Computed values

PbCd2F8 (I-42m, #121) was studied in DFT (r2SCAN), where its electron density-of-states effective mass equals 0.42 m_e, its NC (300 K) equals 6.8e+18 per cm³, its spacing of the two lowest CBs equals 4.79 eV, its hole effective mass mp* equals 4.0 m_e, its valence band DOS mass equals 8.7 m_e and its Nv at room temperature equals 6.4e+20 per cm³. As measured, MnS (F-43m) has a volume of 21.95 Å³/atom (diffraction). γ-MnS (P63mc) was studied in DFT (PBEsol) (remark: not the ground state), where its volume per atom equals 21.2 Å³ per atom. Within hybrid DFT (HSE06), BaMgPd2O6 (P-31m, #162) (temperature: 300) is found to have a phonon thermal conductivity along c at room temperature from Boltzmann transport calculations with the HSE06 hybrid functional of 2.46 W/(m·K). Within DFT (r2SCAN), CaPt2Ge2 (C2/m, #12) is found to have an ε1 at 633 nm of 3.4 and an Im(ε) at 633 nm of 12. Within DFT (r2SCAN), CaYAgZn (P4mm) is found to have a mean Ca Bader volume of 15.5 Å3, a mean Y Bader volume of 17.4 Å3, a mean Ag Bader volume of 32.8 Å3 and a mean Zn Bader volume of 30.3 Å3. Within r²SCAN+D3(BJ)-ATM, Ta4W4CuRu (Cmmm, #65) is found to have a calculated E_gap of 0.00 eV. Within hybrid DFT (HSE06), Sc2Cu2Al2InSn (Cmmm, #65) is found to have an average DOS within approximately ±0.2 eV of the Fermi level of 0.361 states/eV per atom, a Voigt–Reuss–Hill shear modulus of 51.29 GPa, a VRH Young's modulus of 128.2 GPa, a νH of 0.250, a polycrystalline P-wave velocity of 5.152 km s⁻¹ and a S-wave velocity of the polycrystalline material of 2.974 km s⁻¹. Y5Bi (Cmmm, #65) was studied in DFT (r2SCAN), where its main component Vzz of the EFG tensor at Bi equals -7.08 ×10²¹ V/m², its quadrupole asymmetry parameter for bismuth equals 0.29, its Bi quadrupolar coupling constant CQ (absolute value) equals 72.3 MHz and its highest pure quadrupole resonance frequency of bismuth equals 12.0 MHz. Within DFT (LDA), a neutral Li interstitial in ZrTi2Sn2S10 (P3m1) (45-atom cell, from the pure elements) (remark: doubtful: it includes the strain energy of another functional's geometry) is found to have a defect formation enthalpy ΔHf of -2.11 eV. ReIrGeSi2 (Pbcn, #60) (temperature: 300) was studied in DFT (r2SCAN), where its maximum directional lattice thermal conductivity at room temperature from the Boltzmann transport equation with r2SCAN equals 5.89 W/(m·K), its direction-averaged phonon thermal conductivity of the isotopically pure crystal at room temperature from the Boltzmann transport equation with r2SCAN equals 5.29 W/(m·K), its four-phonon contribution to the total scattering rate of heat-carrying phonons at room temperature (BTE, r2SCAN) equals 7.0 %, its phonon mean-free-path at a normalised accumulated thermal conductivity of 0.5 at room temperature (Peierls–Boltzmann equation, r²SCAN) equals 77.0 nm, its κL along a at room temperature (BTE, r2SCAN) equals 4.78 W/(m·K) and its κL along b at room temperature (r2SCAN, phonon BTE) equals 4.98 W/(m·K). Within r²SCAN+rVV10 with HSE06 band edges, S on the Se site (S_{Se}) in Cd2ZnSe2S (Cmc21, #36) (optimal growth conditions for forming the defect) is found to have an E_f(q = 0, EF = E_VBM) of 0.04 eV. Ge on Si's site next to Se on Si's site in diamond cubic Si (Fd-3m) was studied in hybrid DFT (HSE06), where its association energy (energy cost of separating the pair) for Ge_{Si}^{0} + Se_{Si}^{2+} ⇌ (Ge_{Si}-Se_{Si})^{2+} equals 0.09 eV, its association energy (energy cost of separating the pair) for Ge_{Si}^{0} + Se_{Si}^{+} ⇌ (Ge_{Si}-Se_{Si})^{+} equals 0.06 eV and its association energy (energy cost of separating the pair) for Ge_{Si}^{0} + Se_{Si}^{0} ⇌ (Ge_{Si}-Se_{Si})^{0} equals 0.05 eV. NiCu6Zn (P4/mmm, #123) ((001) plane strained biaxially by -1.5%) was studied in SevenNet-0 (machine-learned potential), where its volume per atom equals 11.8 Å³ per atom. Within DFT (r2SCAN), AgIn5 (P4/mmm) is found to have a calculated E_gap of 0.00 eV. ZnV2O6 (P-1) was studied in r²SCAN with spin–orbit coupling, where its valence-band spin splitting equals 0.00 meV, its spin-splitting parameter α of the valence band equals 0.00 eV Å, its spin-orbit-induced spin splitting in the conduction band equals 0.00 meV and its coefficient α of the linear-in-k spin splitting in the conduction band equals 0.00 eV Å. Within DFT (r2SCAN), ordered SrZr0.5Ti0.5O3 (I4/m, #87) (remark: has imaginary modes) is found to have a highest polar longitudinal optical phonon frequency of 750 cm⁻¹. Within r²SCAN+rVV10 with HSE06 band edges, Si on B's site in SnB2O3F2 (P31m) (in the growth that favours it most) (remark: further charges may be stable) is found to have an E_f(q = +1, EF = E_VBM) of -1.47 eV, an E_f(q = 0, EF = E_VBM) of 3.53 eV and an E_f(q = -1, EF = E_VBM) of 7.42 eV. A H monovacancy (V_{H}) in CsRbPtH2 (R3m, #160) (3a position with (x, y, z) = (0, 0, 0.83)) was studied in r²SCAN+rVV10 with HSE06 band edges, where its number of unpaired electrons (q = +1) equals 0.00, its number of unpaired electrons (q = 0) equals 1 and its number of unpaired electrons (q = -1) equals 0.00. Within DFT (r2SCAN), AgZn(SO4)2 (C2/m, #12) is found to have a ΘCW of -103 K. Within DFT (r2SCAN), Mn2Ru3Al (Cmmm, #65) is found to have a closest Mn–Ru contact distance of 2.57 Å and a closest Ru–Al contact distance of 2.59 Å. BaSrSb2As2 (Pm) was studied in r²SCAN+rVV10, where its 11 component of the elastic stiffness tensor in Voigt notation equals 69.6 GPa, its 12 component of the elastic stiffness tensor in Voigt notation equals 31.2 GPa, its 13 component of the elastic stiffness tensor in Voigt notation equals 30.5 GPa, its 22 component of the elastic stiffness tensor in Voigt notation equals 87.7 GPa, its 23 component of the elastic stiffness tensor in Voigt notation equals 10.0 GPa and its 33 component of the elastic stiffness tensor in Voigt notation equals 67.2 GPa. amorphous germanium-arsenic-tellurium (27 at.% Ge, 43 at.% As and 30 at.% Te) was studied in r²SCAN with HSE06's shift (remark: a learned potential made the glass; this method failed a lab check: Tauc gap, between like materials), where its calculated Tauc gap equals 0.563 eV. Within DFT (r2SCAN), Ta2Si (I4/mcm, #140) is found to have a thermal pressure coefficient along the a axis at room temperature of 3.9 MPa/K, a b-axis thermal pressure coefficient at room temperature of 3.9 MPa/K and a thermal pressure coefficient along the c axis at room temperature of 3.6 MPa/K. Within DFT (r2SCAN), ScInO3 (R-3, #148) is found to have a 11 component of the elastic stiffness tensor in Voigt notation of 313 GPa, a 12 component of the elastic stiffness tensor in Voigt notation of 159 GPa, a 13 component of the elastic stiffness tensor in Voigt notation of 120 GPa, a 33 component of the elastic stiffness tensor in Voigt notation of 248 GPa, a 44 component of the elastic stiffness tensor in Voigt notation of 77.6 GPa and a 14 component of the elastic stiffness tensor in Voigt notation of 9.5 GPa.